PdPbF6 (space group R-3) | r²SCAN (remark: doubtful: two programs disagree under PBEsol) | volume per atom: 15 Å^3/atom
PbMnF6 (space group R-3), on the lattice of PbReF6 | HSE06 (remark: doubtful) | net magnetization: 0.4 μ_B/atom
wurtzstannite Cu2HgGeS4, at a pressure of 4 GPa | HSE06 | volume per atom: 19 Å^3/atom; vs measured: Cu2HgGeS4 (I-42m) at ambient pressure: volume 19.84 Å³/atom (diffraction)
B2 O6 Tl2 Zr1 (space group R-3m) | r²SCAN+rVV10 | mean atoms-in-molecules (AIM) basin volume for Tl: 25.6 Å³ | mean atoms-in-molecules (AIM) basin volume for Zr: 9.9 Å³ | mean atoms-in-molecules (AIM) basin volume for B: 1.6 Å³ | mean atoms-in-molecules (AIM) basin volume for O: 14.8 Å³
O8 Se3 Te1 (space group Pm) | PBEsol (remark: doubtful: it includes the strain energy of another functional's geometry) | mixing energy relative to SeO2 and TeO2 in the Pmc21 structure: -0.175 meV/atom
Bi3 La1 Ni4 O12 (space group P1) | r²SCAN+U | NN Ni–O separation: 2.00 Å | NN Bi–O separation: 2.09 Å | NN La–O separation: 2.28 Å
Cu2 Ga1 In1 S4 (space group I-42m) | r²SCAN | Cu-site Vzz: -0.95 ×10²¹ V/m² | EFG asymmetry parameter η at the Cu site: 0.00 | Cu quadrupolar coupling magnitude: 5.05 MHz | highest pure quadrupole resonance frequency of copper: 2.52 MHz | In-site Vzz: 3.46 ×10²¹ V/m² | EFG asymmetry parameter η at the In site: 0.00
K2MnU2Te6 (space group C2/m) | r²SCAN+rVV10 | spin polarisation of the current: 100 %
Co2 Ga1 Zr2 (space group Immm) | r²SCAN | Zr 4d orbital occupancy per atom: 3.1 | Zr 4d-band center vs. EF (occupied states): -2.22 eV | Co 3d orbital occupancy per atom: 7.8 | Co 3d-band center vs. EF (occupied states): -2.24 eV | Ga 4s orbital occupancy per atom: 1.2 | Ga 4s-band center vs. EF (occupied states): -7.23 eV
As1 F1 S3 Se2 (space group P1) | RPA@r²SCAN (remark: doubtful: it includes the strain energy of another functional's geometry) | formation energy: -0.4 eV atom⁻¹
Ti3Nb2Ge3 (space group P63/mcm) | r²SCAN | Ti-site Vzz: -3.79 ×10²¹ V/m² | EFG asymmetry parameter η at the Ti site: 0.16 | Ti quadrupolar coupling magnitude: 22.7 MHz | highest pure quadrupole resonance frequency of titanium: 4.84 MHz | Nb-site Vzz: -3.95 ×10²¹ V/m² | EFG asymmetry parameter η at the Nb site: 0.00
B1 C1 Ta2 (space group Cmcm) | r²SCAN | calculated density: 14.11 g/cm^3 | formation energy with respect to competing phases: 46 meV/atom | energy of cohesion: 8.17 eV atom⁻¹ | density of states at the Fermi level: 0.33 per eV per atom